| compound | space group | system | functional | result | measured |
|---|---|---|---|---|---|
| orthorhombic BaIn2Br4 | Pmmn | - | HSE06 | theoretical band gap 1.97 eV | - |
| cubic LiCo2Si | Fm-3m | - | PBEsol | density 6.45 g/cm³; states at Fermi level 0.46 per eV per atom | - |
| monoclinic LiSr2MnN4 | P21 | - | r2SCAN | net magnetic moment 0.00 μB per atom | - |
| trigonal PtCuAl2 | P3m1 | - | PBEsol | resistivity at 300 K 8.4 μΩ cm | - |
| Cd3MnSe4 | P3m1 | - | r2SCAN+rVV10 | largest atomic moment 4.30 μB; magnetisation 0.00 T; lead of parallel spins over the best other order -55 meV per magnetic atom | - |
| rhombohedral LaAg | R-3m | - | PBE | density of states within about 0.4 eV of the Fermi level 1.122 states/eV per atom | - |
| rhombohedral Li2SbBiO6 | R3 | - | RPBE | mean electron effective mass 0.49 electron masses | - |
| hexagonal BiI | P63/mmc | - | SCAN | mean Fermi velocity 4.766 10⁵ m/s | - |
| rhombohedral Ba3Y4O9 | R-3c | - | r2SCAN | density 5.56 g/cm³; cohesive energy 6.49 eV/atom | - |
| orthorhombic K4CaZnTe4 | I222 | - | r2SCAN | formation energy -1.23 eV per atom | - |
| TaHfC2 | P-3m1 | - | LDA | elastic Debye temperature 521.2 K | - |
| InTe-II | - | under an applied pressure of 3 GPa | LDA | volume 26.7 Å³ per atom | InTe (Fm-3m) at ambient pressure: volume 29.22 Å³/atom (diffraction) |